Calculated properties

Within r2SCAN, Sr₃Re₂O₉ (space group R3̄m) is found to have an energy above hull (E_hull) of 7 meV atom⁻¹, a cohesive energy of 5.79 eV per atom, a density of states at the Fermi energy of 0.33 per eV per atom, a band-structure Sommerfeld coefficient γ_band of 10.8 mJ/(mol K²), a density ρ of 7.33 g/cm3 and a formation energy per atom including spin-orbit coupling of -2.502 eV per atom.

Within r2SCAN, Sc₂NbFe₉ (space group R3̄m) is found to have an energy above hull (E_hull) of 103 meV atom⁻¹, a cohesive energy of 4.71 eV per atom, a density of states at the Fermi energy of 0.52 per eV per atom, a band-structure Sommerfeld coefficient γ_band of 14.6 mJ/(mol K²) and a density ρ of 6.85 g/cm3.

Within PBEsol, ordered Ge₀.₅Si₀.₅O₂ (space group C222₁) is found to have a mean linear thermal expansivity at room temperature of 16.88 ppm/K, a macroscopic Grüneisen parameter at room temperature of 0.456, a constant-pressure heat capacity (Cp) at room temperature of 49.65 J/(mol K) and an entropy (298.15 K) of 53.25 J/(mol K).

Within PBEsol+DMFT, Ir₅NiSe₈ (space group F4̄3m) (on the lattice of Co5NiSe8) is found to have a Sommerfeld coefficient of 15.47 mJ/(mol K²).

Ti₂NbIr₅ (space group Pbam) was studied in r2SCAN, where its energy above hull (E_hull) equals 69 meV atom⁻¹, its cohesive energy equals 7.19 eV per atom, its density of states at the Fermi energy equals 0.52 per eV per atom, its band-structure Sommerfeld coefficient γ_band equals 9.92 mJ/(mol K²), its density ρ equals 15.92 g/cm3 and its formation energy per atom including spin-orbit coupling equals -0.753 eV per atom.

Within PET-MAD, harmonic, at constant volume, on a structure that the potential relaxed and DFT didn't, Mo₅N₄ (space group P2₁/c) is found to have a constant-volume heat capacity C_V at 298 K (MLIP, harmonic approximation) of 180.0 J/(mol K).

Ca3PuTe4 (space group P4/mmm) was studied in r2SCAN+rVV10, where its energy above hull (E_hull) equals 14 meV atom⁻¹, its cohesive energy equals 4.34 eV per atom, its density of states at the Fermi energy equals 0.20 per eV per atom, its band-structure Sommerfeld coefficient γ_band equals 3.76 mJ/(mol K²), its density ρ equals 5.68 g/cm3 and its formation energy per atom including spin-orbit coupling equals -1.754 eV per atom.

Within r2SCAN, Sc₂TaFe (space group Imm2) is found to have an energy above hull (E_hull) of 156 meV atom⁻¹, a cohesive energy of 5.08 eV per atom, a density of states at the Fermi energy of 0.66 per eV per atom, a band-structure Sommerfeld coefficient γ_band of 6.20 mJ/(mol K²), a density ρ of 7.36 g/cm3 and a formation energy per atom including spin-orbit coupling of 0.088 eV per atom.

Within r2SCAN, 6H-perovskite Ba₃YIr₂O₉ is found to have an energy above hull (E_hull) of 0.0 meV atom⁻¹, a cohesive energy of 5.71 eV per atom, a density of states at the Fermi energy of 0.29 per eV per atom, a band-structure Sommerfeld coefficient γ_band of 10.1 mJ/(mol K²), a density ρ of 7.84 g/cm3 and a formation energy per atom including spin-orbit coupling of -2.384 eV per atom.

CdRhCo₂C (space group P4/mmm) was studied in PBEsol+DMFT, where its Sommerfeld coefficient equals 34.495 mJ/(mol K²).

SrRh₄Ga₆ (space group P6̄m2) was studied in r2SCAN, where its energy above hull (E_hull) equals 108 meV atom⁻¹, its cohesive energy equals 4.28 eV per atom, its density of states at the Fermi energy equals 0.47 per eV per atom, its band-structure Sommerfeld coefficient γ_band equals 12.1 mJ/(mol K²) and its density ρ equals 8.32 g/cm3.

Within r2SCAN, Li2LaAcSi2 (space group P-3m1) is found to have an energy above hull (E_hull) of 4 meV atom⁻¹, a cohesive energy of 3.91 eV per atom, a density of states at the Fermi energy of 0.10 per eV per atom, a band-structure Sommerfeld coefficient γ_band of 1.50 mJ/(mol K²), a density ρ of 4.93 g/cm3 and a formation energy per atom including spin-orbit coupling of -0.584 eV per atom.

Within r2SCAN+rVV10, Ca₂Au₂BiSb (space group Pm) is found to have an energy above hull (E_hull) of 9 meV atom⁻¹, a cohesive energy of 3.74 eV per atom, a density of states at the Fermi energy of 0.04 per eV per atom, a band-structure Sommerfeld coefficient γ_band of 0.48 mJ/(mol K²), a density ρ of 8.51 g/cm3 and a formation energy per atom including spin-orbit coupling of -0.840 eV per atom.

monoclinic triiron tetraselenide (Fe3Se4) was studied in r2SCAN+rVV10, where its C_v(50 K) equals 62.3 J/(mol K), its C_v(100 K) equals 123.9 J/(mol K), its C_v(200 K) equals 158.9 J/(mol K), its C_v(298 K) equals 167.3 J/(mol K), its C_v(600 K) equals 172.9 J/(mol K) and its C_v(1000 K) equals 173.6 J/(mol K). As measured, it has a heat capacity of 220.1 J/(mol K) (298.15 K, assessed value quoted in a review).

yttrium orthovanadate (YVO4) (space group I4₁/amd) was studied in r2SCAN, where its mean linear thermal expansivity at room temperature equals 3.833 ppm/K, its macroscopic Grüneisen parameter at room temperature equals 0.691, its constant-pressure heat capacity (Cp) at room temperature equals 110.76 J/(mol K) and its entropy (298.15 K) equals 113.04 J/(mol K). In the lab, it shows a linear thermal expansion coefficient of 7.3 10⁻⁶/K and a heat capacity of 115 J/(mol K) (zircon, 298 K).

Ba₂SrB₁₈ (space group P4/mmm) was studied in r2SCAN, where its energy above hull (E_hull) equals 2 meV atom⁻¹, its cohesive energy equals 6.10 eV per atom, its density of states at the Fermi energy equals 0.01 per eV per atom, its band-structure Sommerfeld coefficient γ_band equals 0.4 mJ/(mol K²) and its density ρ equals 4.04 g/cm3.